Calculated properties

1. hexagonal boron nitride (P63/mmc, no. 194): r2SCAN+rVV10 V/N 5.4 Å3/atom; vs lab value: BN (F-43m): volume = 5.91 Å³/atom (diffraction)
2. LiAg2Al (Fm-3m): PBEsol electronic DOS in a window of about ±0.2 eV centered on the Fermi energy 0.269 states/eV per atom, mean Fermi velocity ⟨v_F⟩ 12.14 10⁵ m/s, G_VRH 37.65 GPa, Young's modulus (Voigt–Reuss–Hill average) 98.69 GPa, C11 109.4 GPa, C12 75.47 GPa
3. cubic LiTe2 (Pa-3, no. 205): PBE ΔE_f -0.35 eV/atom
4. hexagonal K3Cu3S4 (P-6m2, no. 187), wavelength: 633, thickness: 10: r2SCAN lowest of the three principal plasma energies 0.16 eV, transparency bandwidth above the lowest plasmon energy 0.00 eV, reflectance at 633 nm 17 %, −ε_1/ε_2 at 633 nm 0.00, CIELAB lightness 43, a* 16
5. BP (P63/mmc): PBEsol V/N 10.1 Å3/atom; vs lab value: BP (F-43m): volume = 11.77 Å³/atom (diffraction)
6. tetragonal LiTi2In (I4/mmm, no. 139): r2SCAN (remark: the magnetic order is undecided) net magnetic moment μ 0.00 μB per atom
7. WO(SeO3)2 (P1): r2SCAN+rVV10 V/N 14.0 Å3/atom
8. rhombohedral PrMn3B4O12 (R32, no. 155): PBE+U ΔE_f -2.65 eV/atom
9. cubic cadmium(II) oxide (Fm-3m, no. 225): PBEsol V/N 12.9 Å3/atom; vs lab value: volume = 12.95 Å³/atom (diffraction)
10. tetragonal ThSn2O4 (I4/mmm, no. 139): r2SCAN V/N 16.9 Å3/atom
11. CuI (P4/nmm): r2SCAN+rVV10 theoretical density 6.06 g/cm^3, decomposition energy ΔE_d (compound minus competing phases) 27 meV per atom, crystal binding energy relative to isolated atoms 2.96 eV/atom; vs lab value: CuI (F-43m): density = 5.653 g/cm³ (288 K), cohesive energy = 123 kcal/mol, or 2.67 eV per atom
12. rhombohedral NaNCO (R3m, no. 160): PBEsol softest optical mode frequency at q = 0 (negative if unstable) 115.1 cm-1
13. tetragonal ThOs2Si2 (I4/mmm, no. 139): r2SCAN theoretical density 12.75 g/cm^3, decomposition energy ΔE_d (compound minus competing phases) -146 meV per atom, crystal binding energy relative to isolated atoms 7.13 eV/atom, density of states at the Fermi energy 0.49 per eV per atom
14. tetragonal BaNi2S2 (I4/mmm, no. 139): r2SCAN ΔE_f -1.04 eV/atom
15. cubic K2PdPb (Fm-3m, no. 225): r2SCAN (remark: the magnetic order is undecided) largest local moment 0.70 μ_B, μ_0M 0.00 T, absolute spin polarisation at the Fermi level 0.0 %
16. orthorhombic dipotassium triselenide (Cmc21, no. 36): r2SCAN, averaged at 300 K ⟨m_h*⟩ 2.13 m_e